Calculated properties

## amorphous Al₀.₅₁Hf₀.₄₉O₁.₁₈₄N₀.₃₇₄
r2SCAN with HSE06's shift results
remark: a learned potential made the glass
calculated optical band gap E_g from the Tauc plot: 4.120 eV
index of refraction at 633 nm: 2.069

## Ni(111) (Fm3̄m) deposited on Hf(0001) (P6₃/mmc)
r2SCAN+rVV10 results
separation work: 5.21 J m⁻²
minimum distance across the interface d_min: 2.40 angstrom
contact potential difference (CPD): 0.45 eV

## LaPd2Au in R-3m
SCAN results
remark: doubtful: it includes the strain energy of another functional's geometry
E_form: -0.77 eV per atom

## Sc4IrCo2 in R-3m
DFT (r2SCAN) results
DOS within ~0.2 eV of E_F: 0.633 states/eV per atom

## AgAuGa₂Te₄ in I4̄, No. 82
r2SCAN+rVV10 results
electric field gradient V_zz at Ag: 2.04 ×10²¹ V/m²
EFG asymmetry parameter η at the Ag site: 0.00
electric field gradient V_zz at Te: -26.2 ×10²¹ V/m²
EFG asymmetry parameter η at the Te site: 0.67

## Pd₅Au₂Bi in I4/mmm, No. 139
DFT (r2SCAN) results
Fermi-level density of states: 0.51 per eV per atom

## Tb₆IrBr₁₀ in P1̄, No. 2
r2SCAN+rVV10 results
C11: 50.0 GPa
C12: 10.7 GPa
C13: 9.1 GPa
C22: 48.3 GPa
C23: 15.1 GPa
C33: 42.4 GPa

## BaSc₂As₂O in P4/mmm, No. 123
DFT (r2SCAN) results
remark: metallic, and in good metals electrons carry most of the heat
ratio of bulk to shear moduli (K/G): 1.53
longitudinal elastic wave velocity (v_l): 5.01 km/s
transverse sound velocity: 2.96 km/s
average speed of sound: 3.28 km/s
Debye temperature θ_D: 348 K
minimum lattice thermal conductivity: 0.77 W m⁻¹ K⁻¹

## Zn2TeSe in P-4m2
hybrid DFT (HSE06) results
calculated band gap: 1.99 eV
lab value: ZnSe0.5Te0.5 (alloy, F-43m): band gap = 2.3 eV

## CdGePSb in Pc, No. 7, P1 ordering, 50% unlike pairs
PBE0 results
remark: doubtful
calculated band gap: 0.45 eV

## Sr2Ni4Sb3As in P-4m2
DFT (r2SCAN) results
occupation n_4s per As atom: 1.8
centre of gravity of the occupied As 4s states with respect to the Fermi energy: -11.23 eV
occupation n_4p per As atom: 3.9
centre of gravity of the occupied As 4p states with respect to the Fermi energy: -3.71 eV

## BaAg₂As₂ in I4/mmm, No. 139, uniaxial [001] strain of +1.6%, laterally clamped
DFT (r2SCAN) results
DOS within ~0.2 eV of E_F: 0.353 states/eV per atom
E_strained − E_unstrained: 1.566 meV/atom
stress along the uniaxial loading direction (positive for tension): 1.383 GPa

## La₂Ni₈P in Amm2, No. 38
DFT (r2SCAN) results
K_0: 142 GPa

## Sc₂Mg₅In in Amm2, No. 38
DFT (r2SCAN) results
imaginary dielectric function ε_2 (interband only) at 0.5 eV: 67
imaginary dielectric function ε_2 (interband only) at 0.75 eV: 45
imaginary dielectric function ε_2 (interband only) at 1 eV: 34
imaginary dielectric function ε_2 (interband only) at 1.25 eV: 32
imaginary dielectric function ε_2 (interband only) at 1.5 eV: 28
imaginary dielectric function ε_2 (interband only) at 2 eV: 19

## La3Cu in P4/mmm
DFT (LDA) results
remark: doubtful: it includes the strain energy of another functional's geometry
E_form: 0.02 eV per atom

## CaPt₄Si₁₂ in Im3̄, No. 204
DFT (r2SCAN) results
bare intraband plasma frequency ħω_p: 4.02 eV
lowest plasmon energy: 18.38 eV
quasi-static Q_LSPR (−ε_1/ε_2) at 633 nm: 0.36
α_s (opaque sample): 37 %
visible light transmittance of a 10 nm film: 36 %
mean imaginary dielectric constant ε₂ due to interband transitions at wavelengths of 800 to 2500 nm: 52

## SrLa₄Pd₄ in I4/m, No. 87
DFT (r2SCAN) results
imaginary dielectric function ε_2 (interband only) at 3 eV: 8.8
imaginary dielectric function ε_2 (interband only) at 5 eV: 4.5

## Hf₅Al₃N in P6₃/mcm, No. 193, dilute Si impurity
DFT (r2SCAN) results
remark: it replaces Al
E_sol at the solubility limit: 0.09 eV
ΔV: -4.5 Å³ per solute atom

## Y₃Mg₃IrCuZn in P6̄, No. 174
DFT (r2SCAN) results
Fermi-level density of states: 0.88 per eV per atom

## LaPt₃ in R3̄m, No. 166
DFT (r2SCAN) results
L*: 81
a* (CIELAB colour): 1
CIELAB b*: 3
chroma in the CIE L*a*b* colour space: 3

## BaDyIO₆ in P312, No. 149
DFT (r2SCAN) results
mean atomic volume: 16.9 Å³/atom

## V₂MnRh₃ in Cmmm, No. 65
DFT (r2SCAN) results
orbital-resolved DOS at E_F for V 3d (eV⁻¹ per V atom): 0.88
orbital-resolved DOS at E_F for Mn 3d (eV⁻¹ per Mn atom): 0.42
orbital-resolved DOS at E_F for Rh 4d (eV⁻¹ per Rh atom): 0.37

## Zr₈C₄S in P4̄m2, No. 115
TM results
remark: doubtful: it includes the strain energy of another functional's geometry
E_form: -0.82 eV per atom

## MnRhGe in Pnma, No. 62
DFT (r2SCAN) results
r.m.s. velocity on the Fermi surface: 4.60 10⁵ m/s
plasma frequency along the a axis: 3.08 eV
b-axis plasma frequency: 3.09 eV
c-axis plasma energy ħω_p: 3.06 eV

## alpha-MoO₃ in Pnma, No. 62
hybrid DFT (HSE06) results
calculated band gap: 3.28 eV
lab value: band gap = 2.8 eV (powder, diffuse reflectance)

## Co2Zn2Ge in P-3m1, -0.8% uniaxial strain along [11-20]
MACE-MPA-0 (machine-learned potential) results
lowest zone-center optical phonon frequency (negative if imaginary): 114.8 cm-1

## CeBeH₅ in Imm2, No. 44
DFT (r2SCAN) results
imaginary dielectric function ε_2 (interband only) at 3 eV: 3.2
imaginary dielectric function ε_2 (interband only) at 5 eV: 8.0

## Rb₂Cu₂PuSe₄ in C2/m, No. 12
r2SCAN+rVV10 results
m_h* (∥ b): 0.56 m₀
a-axis hole effective mass: 4.6 m₀

## SbTe₂ in P3̄m1, No. 164
r2SCAN+rVV10 results
ħω_p: 4.89 eV
Fermi-surface rms average of v_F: 6.37 ×10⁵ m/s
resistivity–mean free path product (ρλ): 14.7 ×10⁻¹⁶ Ω m²
minimum plasma frequency: 4.87 eV
plasma frequency along the direction where it is highest: 4.93 eV
best-axis ρλ: 13.4 ×10⁻¹⁶ Ω m²

## Ba₆As₂NS in P2₁/c, No. 14
r2SCAN+rVV10 results
occupation n_2p per N atom: 4.8
centre of gravity of the occupied N 2p states with respect to the Fermi energy: -1.85 eV
occupation n_3p per S atom: 5.3
centre of gravity of the occupied S 3p states with respect to the Fermi energy: -3.68 eV

## Mg₂RuPtCu₄ in I4/mmm, No. 139
MS2 results
DOS within ~0.2 eV of E_F: 0.354 states/eV per atom
spin polarization near E_F: -5.36 %
largest on-site spin moment: 0.900 Bohr magnetons

## In4SeS3 in Cm
rVV10 results
calculated lowest direct band-gap energy E_dir: 0.240 eV